Experiment gives CdTe (zincblende, F-43m) a bulk modulus of 42 GPa (powder, high-pressure XRD). DFT-PBEsol predicts that zinc-blende cadmium telluride (at 2 GPa) has a bulk modulus B_0 of 51 GPa.

hybrid DFT (HSE06) predicts that Cs3Hg2PdF9 (#164) has a calculated E_gap of 2.55 eV.

r²SCAN+U predicts that Ba3CrSb2O9 (#164) has a μ_Cr of 2.71 Bohr magnetons and a μ_Sb of 0.03 Bohr magnetons.

hybrid DFT (HSE06) gives Lu6WO12 (#148) a calculated E_gap of 4.34 eV.

r²SCAN+rVV10 gives ordered Mg0.25Cd0.75Te (#215) a magnetic moment per atom of 0.00 Bohr magnetons per atom.

DFT-PBEsol predicts that Zr3VTa6Si8 (#1) (remark: doubtful) has a max. atomic spin moment m_s of 0.376 Bohr magnetons.

hybrid DFT (HSE06) gives TaNbVWTe8 (Cm) (+1.5% biaxial strain in the (100) plane) a density of states within about 0.4 eV of the Fermi energy of 0.239 states/eV per atom, a spin polarisation near the Fermi level of -1.81 % and a max. atomic spin moment m_s of 1.940 Bohr magnetons.

DFT (r2SCAN) gives La2RhCuAs2O2 (#115) (remark: metallic, and in good metals electrons carry most of the heat) a Pugh's ratio B/G of 2.30, a longitudinal speed of sound of 4.51 km/s, a transverse elastic wave velocity v_t of 2.36 km/s, a Debye sound velocity v_D of 2.64 km/s, a Debye temperature of 299 K and a κ_min of 0.74 W/m-K.